Simulation summary

formula & space group & system & experiment & functional & result \\
\hline
MoTeSe & P-3m1 & temperature: 300 & - & Boltzmann equation in r2SCAN+rVV10 & lattice thermal conductivity (κxx + κyy + κzz)/3 at room temperature (r2SCAN, BTE) 22.93 W m-1 K-1; worst-direction phonon thermal conductivity kph at room temperature (Boltzmann transport, r2SCAN) 2.15 W m-1 K-1; lattice thermal conductivity anisotropy ratio κ_max/κ_min at room temperature (BTE, r2SCAN) 15.51; mean relative phonon linewidth at room temperature (BTE, r2SCAN) 0.36 %; ratio of coherence conductivity κc to total lattice thermal conductivity κL at room temperature (BTE with the r2SCAN functional) 0.13 % \\
GaAlO3 & P6_3/mmc & temperature: 300, grain: 20 & - & Boltzmann equation in r2SCAN & lattice thermal conductivity (κxx + κyy + κzz)/3 at room temperature (r2SCAN, BTE) 11.88 W m-1 K-1; worst-direction phonon thermal conductivity kph at room temperature (Boltzmann transport, r2SCAN) 11.83 W m-1 K-1; lattice thermal conductivity anisotropy ratio κ_max/κ_min at room temperature (BTE, r2SCAN) 1.01; mean relative phonon linewidth at room temperature (BTE, r2SCAN) 2.19 %; ratio of coherence conductivity κc to total lattice thermal conductivity κL at room temperature (BTE with the r2SCAN functional) 4.66 %; mean phonon thermal conductivity κph at room temperature and 20 nm grain size calculated with the r2SCAN functional 6.4 W m-1 K-1 \\
thortveitite (scandium pyrosilicate) & - & temperature: 300 & thermal conductivity = 9.3 W/(m K) (polycrystal, 295 K, steady-state thermoreflectance) & Boltzmann equation in r2SCAN & lattice thermal conductivity (κxx + κyy + κzz)/3 at room temperature (r2SCAN, BTE) 10.17 W m-1 K-1; worst-direction phonon thermal conductivity kph at room temperature (Boltzmann transport, r2SCAN) 9.27 W m-1 K-1; lattice thermal conductivity anisotropy ratio κ_max/κ_min at room temperature (BTE, r2SCAN) 1.17; mean relative phonon linewidth at room temperature (BTE, r2SCAN) 1.74 %; ratio of coherence conductivity κc to total lattice thermal conductivity κL at room temperature (BTE with the r2SCAN functional) 4.09 % \\
TlPb4LaSe6 & I4_1/amd & temperature: 300 & - & Boltzmann equation in r2SCAN+rVV10 & lattice thermal conductivity (κxx + κyy + κzz)/3 at room temperature (r2SCAN, BTE) 1.04 W m-1 K-1; worst-direction phonon thermal conductivity kph at room temperature (Boltzmann transport, r2SCAN) 0.80 W m-1 K-1; lattice thermal conductivity anisotropy ratio κ_max/κ_min at room temperature (BTE, r2SCAN) 1.46; mean relative phonon linewidth at room temperature (BTE, r2SCAN) 7.41 % \\
wurtz-stannite Ag2HgGeS4 & Pmn21 & temperature: 300 & - & Boltzmann equation in r2SCAN & lattice thermal conductivity (κxx + κyy + κzz)/3 at room temperature (r2SCAN, BTE) 0.38 W m-1 K-1; r2SCAN phonon thermal conductivity κph in the direction of poorest heat conduction at room temperature 0.316 W m-1 K-1; lattice thermal conductivity anisotropy ratio κ_max/κ_min at room temperature (BTE, r2SCAN) 1.42; mean relative phonon linewidth at room temperature (BTE, r2SCAN) 7.77 %; ratio of coherence conductivity κc to total lattice thermal conductivity κL at room temperature (BTE with the r2SCAN functional) 38.71 % \\
Al2Ta6O11 & P-3m1 & temperature: 300 & - & Boltzmann equation in r2SCAN & lattice thermal conductivity (κxx + κyy + κzz)/3 at room temperature (r2SCAN, BTE) 25.90 W m-1 K-1; worst-direction phonon thermal conductivity kph at room temperature (Boltzmann transport, r2SCAN) 17.93 W m-1 K-1; lattice thermal conductivity anisotropy ratio κ_max/κ_min at room temperature (BTE, r2SCAN) 1.67; mean relative phonon linewidth at room temperature (BTE, r2SCAN) 0.85 %; ratio of coherence conductivity κc to total lattice thermal conductivity κL at room temperature (BTE with the r2SCAN functional) 0.85 % \\
MgAlCH & R-3m & temperature: 300 & - & Boltzmann equation in r2SCAN & lattice thermal conductivity (κxx + κyy + κzz)/3 at room temperature (r2SCAN, BTE) 8.81 W m-1 K-1; r2SCAN phonon thermal conductivity κph in the direction of poorest heat conduction at room temperature 7.18 W m-1 K-1; maximum-to-minimum directional phonon thermal conductivity ratio at room temperature from the r²SCAN functional 1.3; mean phonon Γ/ω (r2SCAN, 300 K) 3.2 %; ratio of coherence conductivity κc to total lattice thermal conductivity κL at room temperature (BTE with the r2SCAN functional) 9.39 % \\